Laboratory data

[measured] Cr2ReO6 (P42/mnm, 18 atoms per cell, X-ray powder diffraction): volume of the conventional unit cell = 184 Å³, or 10.22 Å³ per atom
[measured] MoO3 (Pnma, Z = 4, diffraction): volume of the conventional unit cell = 203 Å³, or 12.69 Å³ per atom